Calculated properties

LuMn$_{4}$Be$_{10}$SiAs$_{9}$ [Cm] was studied in r2SCAN meta-GGA, where its density ρ equals 5.00 g/cc, its decomposition energy (negative if stable) equals 86 meV atom⁻¹ and its cohesion energy equals 3.73 eV per atom.

Within r2SCAN meta-GGA, a NbGa$_{3}$ contact to 3C-SiC(110) is found to have an energy per unit interface area of 2.44 J m-2.

BaCu(CO$_{3}$)F$_{2}$ [P6$_{3}$/m] was studied in r2SCAN meta-GGA, where its elastic shear modulus equals 35.9 GPa, its Young's modulus of elasticity equals 92.4 GPa, its ν equals 0.29, its density ρ equals 5.01 g/cc, its bulk modulus under hydrostatic loading equals 70.9 GPa and its universal elastic anisotropy index equals 0.14.

SrPbTe$_{2}$ [P4/mmm] was studied in r2SCAN shifted to the HSE06 gap with spin–orbit coupling, where its computed absorption threshold measured from the band-gap energy equals 0.11 eV, its absorption threshold for vertical transitions at α = 10 μm⁻¹ equals 1.31 eV, its α$_{direct}$ at λ = 589 nm equals 67 per μm and its η$_{max}$ of an ideal 0.5 μm thick solar cell (direct transitions only) equals 15.2 %.

Within r2SCAN+U, a (201) slab of Mg$_{7}$NiO$_{8}$ [P4/mmm] is found to have a surface energy σ of 1.49 J m-2.

Hf$_{3}$ZrPd$_{2}$ [P4mm] was studied in PET-OMat-S (machine-learned potential), where its bulk modulus K equals 125 GPa.

Within r2SCAN meta-GGA, oxygen-site fluorine in NiC$_{4}$N$_{2}$H$_{8}$O$_{4}$ [C2/m] (1/8 substitution) is found to have a M$_{tot}$ per cell of 5 μB and a largest on-site spin moment of 1.676 μB.

Ti2C [R-3m] was studied in r2SCAN meta-GGA, where its elastic shear modulus equals 69.2 GPa, its Young's modulus of elasticity equals 179 GPa, its ν equals 0.29, its density ρ equals 4.52 g/cc, its bulk modulus under hydrostatic loading equals 140 GPa and its universal elastic anisotropy index equals 3.4.

Within r2SCAN meta-GGA, the (210) surface of RuOs2O6 [Pbcn] is found to have a surface energy σ of 1.66 J m-2.

SrBiCuSe3 [P21/m] was studied in r2SCAN+rVV10 shifted to the HSE06 gap, where its computed absorption threshold measured from the band-gap energy equals 0.66 eV, its absorption threshold for vertical transitions at α = 10 μm⁻¹ equals 2.82 eV, its α$_{direct}$ at λ = 589 nm equals 0.58 per μm and its η$_{max}$ of an ideal 0.5 μm thick solar cell (direct transitions only) equals 15.4 %.

A (001) slab of SrCu$_{2}$Sn$_{2}$ [C2/m] (terminated by Sn over Cu) was studied in r2SCAN meta-GGA, where its surface energy σ equals 1.13 J m-2.

NaVS2 [C2/m] was studied in r2SCAN meta-GGA, where its cell volume per atom equals 18.1 Å³/atom. Measurements on NaVS2 (R3m) find a volume of 16.98 Å³/atom (diffraction).

Within HSE06 hybrid DFT, CaAcOsO6 [P312] is found to have a computed E$_{g}$ of 0.75 eV.

Within r2SCAN+rVV10, Rb$_{6}$InP$_{3}$S$_{14}$ [C2/c] is found to have a m*$_{h}$,∥c of 2.0 m₀, a hole effective mass perpendicular to the bc plane of 7.4 m₀ and a hole effective mass along b of 21 m₀.

CaIrAsO6 [P-31c] was studied in r2SCAN meta-GGA, where its largest magnetic moment from the spin density integrated over an atomic sphere equals 0.82 μB.

Within r2SCAN+U shifted to the HSE06 gap, Mn$_{5}$O$_{8}$ [C2/m] is found to have a computed absorption threshold measured from the band-gap energy of 0.03 eV, an absorption threshold for vertical transitions at α = 10 μm⁻¹ of 2.92 eV, an α$_{direct}$ at λ = 589 nm of 0.00 per μm and a η$_{max}$ of an ideal 0.5 μm thick solar cell (direct transitions only) of 12.4 %.

Ca$_{2}$AgNiN$_{2}$ [Pmmm] was studied in r2SCAN meta-GGA, where its hyperbolic window width equals 1.37 eV and its absorptive part ε$_{2}$ of the interband dielectric function averaged from 800 to 2500 nm equals 1.5.

Within DFT (PBEsol), LaZrCo$_{2}$Si$_{2}$ [P$\bar{3}$m1] (-3% (0001) biaxial strain) is found to have a wavenumber of the lowest-lying optical phonon at the Brillouin zone centre (negative if imaginary) of 80.13 cm^-1.

Within r2SCAN+U, SrMo3(BO3)4 [P1] is found to have a phonon cutoff frequency of 1445 cm^-1, a highest LO phonon frequency at Γ of 1442 cm^-1, a mean phonon frequency of 521 cm^-1, a Debye temperature from the first moment of the phonon density of states of 1000 K, a maximum phonon gap width Δω$_{max}$ of 181 cm^-1 and a ZPE of 96.9 meV atom⁻¹.

Within r2SCAN with HSE06 band edges, Cu$_{2}$CdSiSeS$_{3}$ [Cm] is found to have a p-type pinning level above the valence band edge of 0.20 eV and an n-type pinning energy below the conduction band minimum of 0.94 eV.

A nanosheet of Mg$_{2}$MnI$_{6}$ [P$\bar{3}$1m] (2-layer) was studied in r2SCAN meta-GGA, where its net magnetic moment μ equals 0.56 μ_B/atom.

SnGeTe2 [R3m] (temperature: 300) was studied in r2SCAN meta-GGA, where its r2SCAN-BTE phonon thermal conductivity at 300 K, maximised over all directions equals 1.83 W/m-K, its isotopically pure average lattice thermal conductivity at 300 K (r2SCAN, BTE) equals 1.56 W/m-K, its four-phonon scattering fraction for heat-carrying modes at 300 K from the Boltzmann transport equation with r2SCAN equals 16.8 %, its phonon mean free path at 50% cumulative lattice thermal conductivity at 300 K (BTE, r2SCAN) equals 7.2 nm, its aa component of the lattice thermal conductivity tensor at 300 K (BTE with r2SCAN force constants) equals 1.83 W/m-K and its r2SCAN lattice thermal conductivity κ$_{L}$ in the b direction at 300 K from the phonon Boltzmann equation equals 1.83 W/m-K.

Within r2SCAN with spin–orbit coupling, Bi$_{4}$SeS$_{5}$ [C2/m] (remark: The undoped crystal's own electrons and holes change the coefficient by 10 μV/K or more up to 10¹⁸ per cm³ at 300 K, up to 10²⁰ at 600 K and up to 10²⁰ at 900 K, and the second set's often at heavier doping and lower temperature too. Those values, of which some even have their sign reversed, hang on the gap, and on giving electrons and holes the same relaxation time. r2SCAN usually makes a gap too narrow. HSE06 gives these bands a gap of 0.44 eV) is found to have a Seebeck coefficient S of the undoped material in its most conductive direction at 300 K of -378 uV/K, a Seebeck coefficient S of the undoped material in its most conductive direction at 600 K of -216 uV/K, a Seebeck coefficient S of the undoped material in its most conductive direction at 900 K of -163 uV/K, an intrinsic thermopower along the second most conductive direction at 300 K of -382 uV/K, an intrinsic thermopower along the second most conductive direction at 600 K of -252 uV/K and an intrinsic thermopower along the second most conductive direction at 900 K of -206 uV/K.

NiSiGe [Pmn2$_{1}$] (constrained to the PtSiGe lattice) was studied in r2SCAN meta-GGA, where its wavenumber of the lowest-lying optical phonon at the Brillouin zone centre (negative if imaginary) equals 68.49 cm^-1.

CaAu6Al3 [P1] was studied in r2SCAN meta-GGA, where its ratio of absorption cross-section to particle volume for a small sphere suspended in water at wavelengths of 400 to 700 nm equals 18 μm²/μm³ and its ratio of absorption cross-section to particle volume for a small sphere suspended in water at wavelengths of 700 to 1350 nm equals 3.1 μm²/μm³.

Within r2SCAN with spin–orbit coupling, n-type carriers in ScPtP [Pnma] (remark: The undoped crystal's own electrons and holes change the coefficient by 10 μV/K or more up to 10²⁰ per cm³ at 300 K, up to 10²⁰ at 600 K and up to 10²¹ at 900 K, and the second set's often at heavier doping and lower temperature too. Those values hang on the overlap, and on giving electrons and holes the same relaxation time. r2SCAN can close a real gap. HSE06 gives these bands no gap) is found to have a Seebeck coefficient at 600 K and a carrier concentration of 1e+18 cm⁻³ of -10 uV/K, a Seebeck coefficient at 600 K and a carrier concentration of 1e+19 cm⁻³ of -12 uV/K, a Seebeck coefficient at 600 K and a carrier concentration of 1e+20 cm⁻³ of -24 uV/K and a Seebeck coefficient at 600 K and a carrier concentration of 1e+21 cm⁻³ of -51 uV/K.

K$_{5}$Pu$_{3}$O$_{12}$ [P$\bar{6}$2m] was studied in r2SCAN+U, where its computed band gap with SOC equals 0.00 eV.

Within r2SCAN meta-GGA, PtAgAu$_{2}$ [P4/mmm] is found to have an EFG V$_{zz}$ (Ag) of -2.74 ×10²¹ V/m² and a quadrupole asymmetry parameter for silver of 0.00.

Within HSE06 hybrid DFT, CsAcSnS$_{3}$ [P2$_{1}$/m] is found to have a computed smallest direct gap of 1.81 eV, a computed band gap with SOC of 1.64 eV and a computed direct gap E$_{g}$,dir with spin-orbit coupling included of 1.79 eV.

Within r2SCAN+U, CsZn₂UCl₈ [R3̄] is found to have an effective mass of electrons in the (001) plane of 1.7 m₀ and an electron effective mass along the c axis of 23 m₀.

Sc3NiCu2Al3 [P-62m] was studied in r2SCAN meta-GGA, where its average partial charge on scandium by Bader partitioning equals 1.53 e, its average partial charge on nickel by Bader partitioning equals -2.98 e, its average partial charge on copper by Bader partitioning equals -1.91 e and its average partial charge on aluminum by Bader partitioning equals 0.73 e.

SrCu$_{2}$Al$_{2}$ [P4/nmm] was studied in r2SCAN meta-GGA, where its ratio of absorption cross-section to particle volume for a small sphere suspended in water at wavelengths of 400 to 700 nm equals 30 μm²/μm³ and its ratio of absorption cross-section to particle volume for a small sphere suspended in water at wavelengths of 700 to 1350 nm equals 4.2 μm²/μm³.